DFT results

LiAl intermetallic (Fd-3m, No. 227), at the lattice parameters of LiZn; r²SCAN; ρ(300 K) 33.5 μΩ-cm [measured: unstrained LiAl (Fd-3m): resistivity = 21 μΩ cm (295 K)]
fluorite-type AuAl2, +1.6% biaxial strain parallel to (110); GGA-PBEsol; ρ(300 K) 6.1 μΩ-cm [measured: unstrained AuAl2 (face-centred cubic, Fm-3m): resistivity = 7.9 μΩ cm]
CeSi5 (Immm); GGA-PBEsol; ρ(300 K) 13.8 μΩ-cm
MgPd2Be (P4/mmm); GGA-PBEsol; ρ(300 K) 4.8 μΩ-cm
zirconium titanium nitride Zr3TiN4 (Pm-3m, No. 221); GGA-PBEsol; ρ(300 K) 17.2 μΩ-cm
SrCuGe3 (I4mm); GGA-PBEsol; ρ(300 K) 16.0 μΩ-cm
SrMg2 Laves phase; r²SCAN; ρ(300 K) 22.7 μΩ-cm
LuPd2Au intermetallic (I-4m2, No. 119); r²SCAN; ρ(300 K) 7.1 μΩ-cm
4H-Ag; r²SCAN; ρ(300 K) 1.9 μΩ-cm [measured: Ag (Fm-3m): resistivity = 1.587 μΩ cm (polycrystal, 293 K, handbook value)]
fluorite-type PtAl2, pressurized to 3 GPa; GGA-PBEsol; ρ(300 K) 6.6 μΩ-cm
fluorite-type CoSi2 (Fm-3m); GGA-PBEsol; ρ(300 K) 9.1 μΩ-cm [measured: resistivity = 15 μΩ cm (fluorite, 298 K, approximate)]
rock-salt ScAs (Fm-3m), +2.4% biaxial strain in the (001) plane, other dimensions held; GGA-PBEsol; ρ(300 K) 17.4 μΩ-cm [measured: unstrained ScAs (Fm-3m): resistivity = 219 μΩ cm (powder, 300 K, four-lead)]
LaIn3 intermetallic (Pm-3m, No. 221), +1.5% uniaxial deformation along [110]; GGA-PBEsol; ρ(300 K) 16.5 μΩ-cm [measured: unstrained LaIn3 (AuCu3 type, Pm-3m): resistivity = 15.7 μΩ cm (single crystal, 300 K, four-probe dc)]
zirconium tantalum carbide ZrTaC2 (P-6m2, No. 187); GGA-PBEsol (remark: doubtful); ρ(300 K) 38.9 μΩ-cm
barium silicide BaSi2 (R-3m, No. 166); GGA-PBEsol; ρ(300 K) 82.3 μΩ-cm
lanthanum boride LaB6 (Pm-3m, No. 221); r²SCAN; ρ(300 K) 7.2 μΩ-cm [measured: resistivity = 15 μΩ cm (simple cubic, CsCl-type, 293 K)]